trigonal HfMoSi (P3m1, trigonal) by r²SCAN -> calculated band gap 0.00 eV
orthorhombic NaBi(IO3)4 (P2_12_12, orthorhombic) by HSE06 -> calculated band gap 3.94 eV
rhombohedral FeNiSi2 (R3, rhombohedral) by PBE -> calculated band gap 0.00 eV
orthorhombic Na2AgAs (Cmcm, orthorhombic) by DD-r2SCANH with spin-orbit coupling -> calculated band gap 1.44 eV
tetragonal PtPb2 (I4/mcm, tetragonal) by r²SCAN -> calculated band gap 0.00 eV
monoclinic Ge2SeBr2 (Cm, monoclinic) by HSE06 -> calculated band gap 1.66 eV
tetragonal LiSnP (P4/nmm, tetragonal) by RPBE+D3 -> calculated band gap 0.00 eV
hexagonal trisodium phosphide (P6_3/mmc, hexagonal), +1% equibiaxial strain in (0001) by r²SCAN -> calculated band gap 0.93 eV
TiBe2Si (R-3m) by r²SCAN -> calculated band gap 0.00 eV
rock-salt ZrN (Fm-3m), -2.25% biaxial strain in the (001) plane, other dimensions held by r²SCAN -> calculated band gap 0.00 eV; vs measured: unstrained ZrN (Fm-3m): band gap = 0 eV (a metal, no gap)
scheelite-type sodium lanthanum double tungstate (I-4, tetragonal) by DD-r2SCANH with spin-orbit coupling -> calculated band gap 6.95 eV; vs measured: NaLaW2O8 (I41/a): optical gap = 4.07 eV (powder, UV absorption spectroscopy)
orthorhombic K2NaAlAs2 (Ibam, orthorhombic) by HSE06 -> calculated band gap 1.85 eV
CaUO4 (R-3m) by HSE06 -> calculated band gap 3.83 eV
tetragonal SrBe2N2 (I4/mcm, tetragonal) by HSE06 -> calculated band gap 3.14 eV
monoclinic NaNbO2(OH)2 (Pc, monoclinic) by G0W0 with spin-orbit coupling -> calculated band gap 5.85 eV
orthorhombic Cs2PdClF3 (Amm2, orthorhombic) by HSE06 -> calculated band gap 3.89 eV